- HoVO4 (I41/amd): r2SCAN+rVV10 average volume per atom 13.0 A^3/atom; vs experiment: volume = 12.98 Å³/atom (diffraction)
- Ba2ScGaO5 (Imma, orthorhombic): r2SCAN meta-GGA shortest Ga–O bond length 1.82 Å, shortest Sc–O bond length 2.12 Å, shortest Ba–O bond length 2.65 Å
- Fe3Ni4 (Immm, orthorhombic): r2SCAN meta-GGA D(E_F) 0.73 per eV per atom
- bismuth replacing silicon at the interface between NiSi(100) and Si(111), 0.65 × 10¹⁴ atoms per square centimeter: r2SCAN meta-GGA (remark: the contact is strongly strained; the reference site may not be converged; an idealized interface; this method failed its lab check) interfacial segregation energy (Si bulk reference) -0.74 eV, dopant energy at the interface relative to that in bulk NiSi -1.53 eV
- a-Hf0.65Al0.35Ox: r2SCAN+rVV10 (remark: a learned potential made the glass) harmonic specific heat at 500 K 0.398 J/g·K, harmonic specific heat at 600 K 0.413 J/g·K
- Ba4PbO5 (I4), +1% biaxial strain in the (001) plane: HSE06 hybrid DFT calculated smallest valence-to-conduction band gap at the same k-point 3.864 eV
- Fe6Zn2Al (C2/m, monoclinic): r2SCAN meta-GGA closest Fe–Fe contact distance 2.42 Å, shortest Fe–Zn bond length 2.53 Å, shortest Fe–Al bond length 2.54 Å
- calcite-type MgCO3: r2SCAN meta-GGA hole effective mass in the ab plane 2.3 mₑ
- CsRbMg2As2 (P4mm, tetragonal): r2SCAN meta-GGA formation enthalpy -0.83 eV atom⁻¹
- ThRh2B2C (I4/mmm), electrons: r2SCAN with spin–orbit coupling (remark: The undoped crystal's own electrons and holes change the coefficient by 10 μV/K or more up to 10²¹ per cm³ at 300 K, up to 10²¹ at 600 K and up to 10²¹ at 900 K, and the second set's often at heavier doping and lower temperature too. Those values, of which some even have their sign reversed, hang on the overlap, and on giving electrons and holes the same relaxation time. r2SCAN can close a real gap) S at carrier concentration 1e+18 cm⁻³ and T = 600 K -1 μV/K, S at carrier concentration 1e+19 cm⁻³ and T = 600 K -1 μV/K, S at carrier concentration 1e+20 cm⁻³ and T = 600 K -1 μV/K, S at carrier concentration 1e+21 cm⁻³ and T = 600 K -3 μV/K
- ordered In0.75Ga0.25P (P-43m, cubic): DFT (PBEsol) calculated band gap 0.77 eV; vs experiment: In0.75Ga0.25P (P63mc): band gap = 1.6 eV (nanostructure, 10 K, photoluminescence assigned to band-to-band emission)
- HfOS (P2_13, cubic), temperature: 300: r2SCAN+rVV10 phonon thermal conductivity κ_ph in the direction where it is highest, from the Boltzmann equation with r2SCAN at 300 K 9.63 W/(m K), average lattice thermal conductivity κ_L at 300 K without isotope scattering (Boltzmann transport equation, r2SCAN) 9.73 W/(m K), four-phonon contribution to the total scattering rate of heat-carrying phonons at 300 K (BTE, r2SCAN) 2.5 %, r2SCAN BTE mean free path Λ_50 at 50% thermal conductivity accumulation at 300 K 56.2 nm, κ_L along a at 300 K (BTE, r2SCAN) 9.63 W/(m K), κ_lat,b (300 K, BTE, r2SCAN) 9.63 W/(m K)
- Rb4Au2BrCl (P2/m): r2SCAN+rVV10 electron effective mass perpendicular to the ab plane 0.33 mₑ, electron mass parallel to the a-axis 0.51 mₑ, effective mass of electrons along the crystallographic b axis 0.52 mₑ
- ZrIn3 (I4/mmm, tetragonal): r2SCAN meta-GGA superconducting critical temperature T_c at μ* = 0.10 0.00 K, superconducting critical temperature T_c at μ* = 0.16 0.00 K
- Sr2La2CoFeO8 (Pm, monoclinic): r2SCAN+U occupation n_3d per Fe atom 5.7, occupied Fe 3d band centre relative to the VBM -6.29 eV, occupation n_2p per O atom 5.1, occupied O 2p band centre relative to the VBM -2.83 eV
- C17H14ClFN2O (P-1, triclinic): r2SCAN+rVV10 E_hull 278 meV/atom, cohesive energy of the solid 5.08 eV atom⁻¹, crystal density 1.49 g/cm^3